{"compound": "ScAgZn₂", "space_group": "F4̄3m", "method": "PBEsol+SOC", "volume [Å³ per atom]": 16}
{"compound": "Zn₂Ni₂O₅", "space_group": "P1̄", "method": "r2SCAN+U", "volume [Å³ per atom]": 10}
{"compound": "Cu6GeMoS8", "space_group": "F-43m", "method": "r2SCAN meta-GGA", "volume [Å³ per atom]": 18}
{"compound": "Na₄RaP₂", "space_group": "R3̄m", "system": "-1% uniaxial strain parallel to [11̄00]", "method": "GGA-PBEsol", "volume [Å³ per atom]": 26}
{"compound": "Ba₁₅YZr₄Ti₁₂O₄₈", "space_group": "Cm", "method": "r2SCAN meta-GGA", "volume [Å³ per atom]": 13}
{"compound": "TaNbCo₄Al₂", "space_group": "P4/mmm", "method": "TPSS", "volume [Å³ per atom]": 13}
{"compound": "Fe2P-type Pd₂Ge", "method": "BLYP", "volume [Å³ per atom]": 17}
{"compound": "Zr6IrPd5", "space_group": "Immm", "method": "r2SCAN meta-GGA", "volume [Å³ per atom]": 19}
{"compound": "Ca₂Fe₂C₃", "space_group": "C2/m", "method": "r2SCAN meta-GGA", "volume [Å³ per atom]": 12}
{"compound": "Ta₄AlC₃", "space_group": "P6₃/mmc", "experimental value": "volume 12.64 Å³/atom (293 K, diffraction)", "method": "r2SCANh", "volume [Å³ per atom]": 13}
{"compound": "Ni₅AlP", "space_group": "P4/mmm", "method": "r2SCAN meta-GGA", "volume [Å³ per atom]": 11}
{"compound": "FeMnPt4Ni4", "space_group": "P4mm", "method": "PET-OMat-S (machine-learned potential)", "remark": "not the ground state", "volume [Å³ per atom]": 13}
{"compound": "Ba₃SrAg₄Se₆", "space_group": "Cm", "method": "OFR2", "volume [Å³ per atom]": 27}
{"compound": "Sb₂Se₃", "space_group": "P2₁/m", "experimental value": "Sb2Se3 (Pnma): volume 27.09 Å³/atom (diffraction)", "method": "PET-OMAD-S (machine-learned potential)", "volume [Å³ per atom]": 28}
{"compound": "BeCu2Br4", "space_group": "I-42m", "method": "PET-OMat-S+D3(BJ) (machine-learned potential)", "volume [Å³ per atom]": 23}
{"compound": "La4AsP2N", "space_group": "Cmcm", "method": "r2SCAN+rVV10", "volume [Å³ per atom]": 27}
{"compound": "Mg₂LaBiO₆", "space_group": "R3", "method": "MACE-MPA-0 (machine-learned potential)", "volume [Å³ per atom]": 13}
{"compound": "BaO", "space_group": "P6₃/mmc", "system": "at 6 GPa", "method": "GGA-PBEsol", "volume [Å³ per atom]": 22}
{"compound": "Ag₂B₂SeTe₃", "space_group": "C2", "system": "(001) plane strained biaxially by +3%", "method": "PET-OMat-S (machine-learned potential)", "volume [Å³ per atom]": 24}
{"compound": "ScTi₂BiO₆", "space_group": "I4mm", "method": "r2SCAN meta-GGA", "volume [Å³ per atom]": 15}
{"compound": "Ge₅Si₃", "space_group": "Pm", "system": "(001) plane strained biaxially by +1.2%", "method": "r2SCAN meta-GGA", "volume [Å³ per atom]": 22}
{"compound": "orthorhombic PdS₂", "space_group": "Pbca", "experimental value": "volume 18.99 Å³/atom (diffraction)", "method": "rev-vdW-DF2", "volume [Å³ per atom]": 19}
{"compound": "LaCu2BiO2Se2", "space_group": "P4mm", "system": "+1.5% biaxial strain in the (100) plane", "method": "DFT-LDA", "volume [Å³ per atom]": 17}
{"compound": "C5H4ClNO2", "space_group": "P21/c", "experimental value": "volume 11.13 Å³/atom (90 K, diffraction)", "method": "r2SCAN+rVV10", "volume [Å³ per atom]": 11}
{"compound": "C₁₄H₁₁NO₃S", "space_group": "P1̄", "method": "r2SCAN+rVV10", "volume [Å³ per atom]": 10}
{"compound": "Cs₄Rb₄ZnHgBi₄", "space_group": "C2/m", "system": "at 1 GPa", "method": "r2SCAN meta-GGA", "volume [Å³ per atom]": 50}
{"compound": "Hf₃TaPd₂Sb₆", "space_group": "Fmm2", "method": "GGA-PBEsol", "volume [Å³ per atom]": 21}
{"compound": "BaLa₂In₂Se₇", "space_group": "Pbam", "method": "PBE0", "volume [Å³ per atom]": 28}
{"compound": "MgPt₃B", "space_group": "C2", "method": "r2SCAN meta-GGA", "volume [Å³ per atom]": 14}
{"compound": "Sc₂InSbO₆", "space_group": "R3", "method": "r2SCAN meta-GGA", "volume [Å³ per atom]": 13}
{"compound": "3C-Ag", "experimental value": "volume 17.05 Å³/atom (293 K, diffraction)", "method": "PBEsol+D3(BJ)", "volume [Å³ per atom]": 16}
{"compound": "Bi₅Ti₂O₁₂", "space_group": "C2/m", "method": "r2SCAN meta-GGA", "volume [Å³ per atom]": 14}